DFT results

Q: What does PBEsol give for manganese cobalt gallium silicide (Mn4Co2GaSi) (space group P-4m2) (+1.2% (001) biaxial strain) (remark: doubtful)?
A: The magnetic moment per atom is 0.6 Bohr magnetons per atom.

Q: What does r2SCAN+rVV10 give for YSb3S6 (space group P21/m) (at 300 K)?
A: The third- to second-order force ratio F3/F2 in percent at classical thermal displacements is 18, the percent 4-phonon contribution to τ⁻¹ of heat-carrying phonons is 12 and the percentage of κ_lat carried by phonon coherences is 15.

Task: estimate the r²SCAN result for a (112) slab of silver magnesium gallium sulfide (AgMg2GaS4) (space group I-42m).
Answer: surface energy per unit area 0.8 J m-2

Task: estimate the optPBE-vdW result for Lu2In2SeS5 (space group Cm).
Answer: conduction-band effective mass 0.19 m_e

Q: What does r²SCAN give for lanthanum rhodium silver carbide (La2RhAgC) (space group P4/mmm)?
A: The mean atomic volume is 22 Å^3/atom.

Q: What does r²SCAN give for SrAu10In (space group Pmmm)?
A: The magnitude of e²qQ/h at the In site is 287 MHz and the highest In NQR frequency is 47.0 MHz.

Q: What does r2SCAN+rVV10 give for Sr2Ta2O7(010)/BaSnO3(110)?
A: The ideal work of separation (W_sep) is 1.15 J m-2, the minimum atom–atom distance between film and substrate is 2.36 Å and the interfacial dipole is -0.234 eV.

Q: What does r2SCAN+rVV10 give for barium bismuth phosphide (Ba4BiP2) (space group I-42d)?
A: The mean Bader effective charge QB of Ba is 1.26 e, the mean Bader effective charge QB of Bi is -1.52 e and the mean Bader effective charge QB of P is -1.76 e.

Q: What does HSE06 + SOC give for hexagonal GST147?
A: The undoped Seebeck coefficient at 600 K is 50 μV/K and the undoped Seebeck coefficient at 900 K is 59 μV/K.

Task: estimate the r2SCAN+rVV10 result for Pbcn Mo2C(010) on Fm-3m Al(110).
Answer: ideal work of separation (W_sep) 3.77 J m-2, minimum atom–atom distance between film and substrate 1.96 Å and contact potential difference Φ(film) − Φ(substrate) 0.244 eV

Q: What does r²SCAN give for cesium sodium rhenium oxide (CsNaRe2O8) (space group P-3m1)?
A: The mean atomic volume is 21 Å^3/atom.

Task: estimate the r²SCAN result for CdZrSi2O7 (space group C2).
Answer: mean atomic volume 12 Å^3/atom

Task: estimate the r²SCAN result for TaNb2Tc3 (space group P4/mmm).
Answer: ratio of absorption cross-section to particle volume for a small sphere suspended in water at wavelengths of 400 to 700 nm 7.4 μm²/μm³ and ratio of absorption cross-section to particle volume for a small sphere suspended in water at wavelengths of 700 to 1350 nm 2.9 μm²/μm³

Task: estimate the PBEsol result for the Sc-Au-Ag compound ScAuAg (space group I4mm) (remark: without LO-TO splitting).
Answer: highest phonon wavenumber at q = 0 (without LO–TO splitting) 224 cm^-1

Task: estimate the r²SCAN result for Co2TiIn (space group Pmma) (remark: the magnetic order is undecided).
Answer: highest magnetic moment on any atom 1.81 Bohr magnetons, magnetization 0.44 T, magnitude of the spin polarization at the Fermi level 34 % and FM stabilisation energy against the most favourable competing order 2 meV per magnetic atom

Task: estimate the HSE06+D3(BJ) result for a two-dimensional (2D) nanosheet of ordered Hf0.5Ti0.5Te2 (space group P2/m) (1 ML) (remark: doubtful: it includes the strain energy of another functional's geometry).
Answer: enthalpy of formation -0.7 eV atom⁻¹

Q: What does r2SCAN+U+rVV10 give for Ni3SnO5 (space group P-1)?
A: The calculated density is 6.84 g/cc and the formation energy ΔEcp relative to the most competing phases is 36 meV per atom.

Task: estimate the SevenNet-0 (machine-learned potential) result for Zn3CoN (space group P4/mmm) (-1% uniaxial strain along [001]) (remark: without LO-TO splitting).
Answer: highest phonon wavenumber at q = 0 (without LO–TO splitting) 704 cm^-1

Task: estimate the r2SCAN+rVV10 result for Cs2SiTeS2 (space group C2/m).
Answer: centroid of the occupied Te 5p PDOS (E_VBM = 0) -0.90 eV, occupation n_3p per S atom 4.8 and centroid of the occupied S 3p PDOS (E_VBM = 0) -2.37 eV

Q: What does r²SCAN give for the Pt-Ag-Au compound Pt2Ag3Au4 (space group C2/m)?
A: The stiffness coefficient c46 is 0.9 GPa.

Task: estimate the r2SCAN+rVV10 result for ordered Mg0.5Cd0.5Se (space group Cm).
Answer: vibrational contribution to the free energy at 50 K 28 meV per atom, vibrational contribution to the free energy at 100 K 22 meV per atom, vibrational contribution to the free energy at 200 K -1 meV per atom, vibrational contribution to the free energy at 298 K -35 meV per atom, vibrational contribution to the free energy at 600 K -182 meV per atom and vibrational contribution to the free energy at 1000 K -437 meV per atom

Q: What does rev-vdW-DF2 give for defect stannite HgIn2Te4?
A: The G (polycrystalline average) is 13.6 GPa, the polycrystalline elastic modulus E is 35.1 GPa, the Poisson's ratio of a randomly oriented polycrystal is 0.287, the stiffness matrix element C11 is 39.4 GPa, the stiffness matrix element C12 is 25.8 GPa and the stiffness matrix element C13 is 20.3 GPa.
In experiments on it, the C11 is 43.1 GPa (defect stannite, single crystal, 77 K or room temperature, ultrasonic pulse superposition), the C12 is 25.4 GPa (defect stannite, single crystal, 77 K or room temperature, ultrasonic pulse superposition) and the C13 is 21.8 GPa (defect stannite, single crystal, 77 K or room temperature, ultrasonic pulse superposition).

Q: What does r²SCAN give for YOF (space group Pnma)?
A: The volume V at T = 300 K is 13.88 Å^3/atom, the ρ(300 K) is 4.94 g/cc, the static bulk modulus B0 is 130 GPa and the bulk modulus at 0 K is 127 GPa.
Measurements on YOF (R-3m) find a volume of 13.10 Å³/atom (diffraction). Measurements on YOF (phase not stated) find a density of 5.18 g/cm³.

Task: estimate the r2SCAN + SOC result for iridium antimonide (IrSb2) (space group P21/c) (remark: The undoped crystal's own electrons and holes change the coefficient by 10 μV/K or more up to 10¹⁸ per cm³ at 600 K and up to 10¹⁹ at 900 K, and the second set's often at heavier doping and lower temperature too. Those values hang on the gap, and on giving electrons and holes the same relaxation time. HSE06 gives these bands a gap of 0.81 eV).
Answer: conductivity-to-relaxation-time ratio (undoped, most conductive direction, 300 K) 7.8e-05 ×10¹⁸ per Ω m s, conductivity-to-relaxation-time ratio (undoped, most conductive direction, 600 K) 0.076 ×10¹⁸ per Ω m s, conductivity-to-relaxation-time ratio (undoped, most conductive direction, 900 K) 0.89 ×10¹⁸ per Ω m s, undoped electrical conductivity normalised by relaxation time τ (second principal axis, 300 K) 5.3e-05 ×10¹⁸ per Ω m s, undoped electrical conductivity normalised by relaxation time τ (second principal axis, 600 K) 0.050 ×10¹⁸ per Ω m s and undoped electrical conductivity normalised by relaxation time τ (second principal axis, 900 K) 0.62 ×10¹⁸ per Ω m s